{"compound": "FePd6Sb", "space_group": "P4/mmm", "method": "DFT (r2SCAN)", "density of states within about 0.2 eV of the Fermi level [states/eV per atom]": 0.536, "spin polarisation near the Fermi level [%]": -44.84, "largest spin moment on one atom [μB]": 3.589}
{"compound": "Ag3Sb", "space_group": "Pmmn", "system": "+2.25% biaxial strain in the (010) plane, other dimensions held", "method": "MS0", "density of states within about 0.2 eV of the Fermi level [states/eV per atom]": 0.214, "energy relative to the unstrained cell [meV/atom]": 11.19, "mean in-plane stress, positive in tension [GPa]": 3.995}
{"compound": "Ba1 In1 Rh2(10-10)", "space_group": "R-3m, rhombohedral", "system": "8.0 Å slab", "method": "r²SCAN+SOC", "density of states within about 0.2 eV of the Fermi level [states/eV per atom]": 0.579}
{"compound": "FeCo2Al8", "space_group": "Immm", "system": "(001) surface, 5.3 Å film", "method": "DFT (r2SCAN)", "remark": "not the ground state; doubtful", "density of states within about 0.2 eV of the Fermi level [states/eV per atom]": 0.499, "spin polarisation near the Fermi level [%]": 0.72, "largest spin moment on one atom [μB]": 1.705}
{"compound": "Co1 Ni2 Ti1", "space_group": "P4/mmm, tetragonal", "method": "DFT (PBEsol)", "density of states within about 0.2 eV of the Fermi level [states/eV per atom]": 0.780, "mean Fermi velocity [10⁵ m/s]": 2.069, "spin polarisation near the Fermi level [%]": -55.45, "largest spin moment on one atom [μB]": 0.525, "magnetocrystalline anisotropy (positive for an easy axis) [meV/atom]": -0.001, "magnetocrystalline anisotropy per volume (positive for an easy axis) [MJ/m³]": -0.009}
{"compound": "Cr1 Pt3", "space_group": "Pm-3m, cubic", "system": "at the lattice parameters of CrAu3", "method": "DFT (r2SCAN)", "density of states within about 0.2 eV of the Fermi level [states/eV per atom]": 1.575, "mean Fermi velocity [10⁵ m/s]": 2.844, "spin polarisation near the Fermi level [%]": 48.00, "largest spin moment on one atom [μB]": 3.562, "experiment": "unstrained Cr1 Pt3 (Pm-3m): ordered moment = 2.88 μB (for Cr, polarized neutron diffraction)"}
{"compound": "Ba1 Cr1 S3(10-10)", "space_group": "P63/mmc, hexagonal", "system": "11.4 Å slab", "method": "hybrid DFT (HSE06)", "density of states within about 0.2 eV of the Fermi level [states/eV per atom]": 0.104, "spin polarisation near the Fermi level [%]": 70.85, "largest spin moment on one atom [μB]": 2.415}
{"compound": "Al1 Cu4 Mg3", "space_group": "P4/mmm, tetragonal", "method": "DFT (r2SCAN)", "density of states within about 0.2 eV of the Fermi level [states/eV per atom]": 0.255}
{"compound": "As1 Cd1 N1 Si1", "space_group": "I212121, orthorhombic", "method": "DFT (PBEsol)", "density of states within about 0.2 eV of the Fermi level [states/eV per atom]": 0.049}
{"compound": "Mg1 O6 Ru1 Sn2", "space_group": "C2/m, monoclinic", "method": "DFT-LDA", "density of states within about 0.2 eV of the Fermi level [states/eV per atom]": 0.393, "spin polarisation near the Fermi level [%]": -33.85, "largest spin moment on one atom [μB]": 0.316}
{"compound": "NbNi2", "space_group": "Fd-3m", "method": "vdW-DF", "density of states within about 0.2 eV of the Fermi level [states/eV per atom]": 1.837}
{"compound": "Cr1 Ir1(11-20)", "space_group": "P-6m2, hexagonal", "system": "9.3 Å slab", "method": "r²SCAN+rVV10", "remark": "doubtful: the cells may be in different spin or electronic states, so their differences needn't come from the stated change", "density of states within about 0.2 eV of the Fermi level [states/eV per atom]": 0.863}
{"compound": "Sc5Bi4S", "space_group": "I4/mmm", "system": "on the lattice of Sc5Sb4S", "method": "r²SCAN+SOC", "density of states within about 0.2 eV of the Fermi level [states/eV per atom]": 0.299}
{"compound": "indium (In)", "space_group": "I4/mmm, tetragonal", "system": "+2% [001] uniaxial strain", "method": "r²SCAN+SOC", "density of states within about 0.2 eV of the Fermi level [states/eV per atom]": 0.394, "mean Fermi velocity [10⁵ m/s]": 16.35, "Drude plasma energy (mean over directions) [eV]": 10.55, "Drude plasma energy (in the basal plane) [eV]": 10.41, "Drude plasma energy (along c) [eV]": 10.82, "resistivity times mean free path, ρλ (mean over directions) [10⁻¹⁶ Ω m²]": 7.501, "experiment": "unstrained In (I4/mmm): plasma energy = 10.9 eV (unrestricted Drude plus two-Lorentz fit)"}
{"compound": "HfRu2Ge", "space_group": "Fm-3m", "method": "r²SCAN+SOC", "remark": "doubtful", "density of states within about 0.2 eV of the Fermi level [states/eV per atom]": 0.082}
{"compound": "NiAs-type PtSn", "system": "(11-20) biaxial strain, ε = +1.6%", "method": "revTPSS", "density of states within about 0.2 eV of the Fermi level [states/eV per atom]": 0.375, "mean Fermi velocity [10⁵ m/s]": 9.553, "energy relative to the unstrained cell [meV/atom]": 5.130, "mean in-plane stress, positive in tension [GPa]": 2.627}